DFT results

Q: What does r²SCAN+U and HSE06 give for monoclinic FeZnSi2O6 (C2/c, #15)?
A: The high-frequency dielectric constant is 2.96, the phonon contribution to the static permittivity is 4.29, the optical index n is 1.72, the refractive index anisotropy (Δn) is 0.052, the sub-gap reflectivity R is 0.070 and the electronic polarizability α_e is 10.7 Å³ per formula unit.

Q: What does DFT-r2SCAN give for a dilute O impurity in orthorhombic HfY2N3 (Fddd, #70)?
A: The solution energy of O on the N site is -5.89 eV, the ΔH_sol(O on N site) at saturation is 0.70 eV and the volume change per O atom substituting for N is -0.8 Å³.

Task: estimate the r²SCAN with HSE06 band edges result for the Cu(i) defect in hexagonal MoO3 (molybdenum trioxide) (P63/m, #176) (remark: further charges may be stable).
Answer: (3+/2+) CTL above the VBM 0.22 eV, (3+/2+) CTL below the CBM 4.10 eV, (2+/1+) CTL above the VBM 1.42 eV, (2+/1+) CTL below the CBM 2.90 eV, (1+/0) CTL above the VBM 3.37 eV and (1+/0) CTL below the CBM 0.95 eV

Q: What does PET-OMat-S (machine-learned potential) give for tetragonal GaNi2Zn (P4/mmm, #123)?
A: The wavenumber of the lowest-lying optical phonon at the Brillouin zone centre (negative if imaginary) is 143.8 cm⁻¹.

Q: What does r²SCAN+rVV10 give for Na3TeCl7 (Cm)?
A: The volume is 27.3 A^3/atom.

Task: estimate the r²SCAN+rVV10 result for La2Al2I (P63/mmc).
Answer: Fermi-level density of states g(E_F) in the presence of SOC 0.36 per eV per atom

Task: estimate the HSEsol result for zircon-type ytterbium orthovanadate.
Answer: computed E_gap 4.57 eV
In the lab, it shows a band gap of 3.79 eV (optical absorption).

Task: estimate the DFT-r2SCAN result for cubic InRhLi2 (F-43m, #216).
Answer: elastic constant C11 92.5 GPa, elastic constant C12 70.6 GPa and elastic constant C44 47.7 GPa

Task: estimate the DFT-r2SCAN result for Tl6WO12 (R-3).
Answer: n(O 2p) per atom summed over filled states 4.9 and centre of gravity of the occupied O 2p states with respect to the top of the valence band -2.09 eV

Q: What does r²SCAN+rVV10 with HSE06 band edges give for the 2D heterostructure BiOCl/PtS2?
A: The E_c(BiOCl) - E_c(PtS2) is -0.414 eV.

Q: What does r²SCAN+rVV10 give for triclinic Li2C2N8·2H2O (P-1, #2) (at 300 K)?
A: The median v_g of heat-carrying phonons is 3.4 km s⁻¹.

Task: estimate the rev-vdW-DF2 result for trigonal Re2Nb2S5Te3 (P3m1, #156).
Answer: volume 20.4 A^3/atom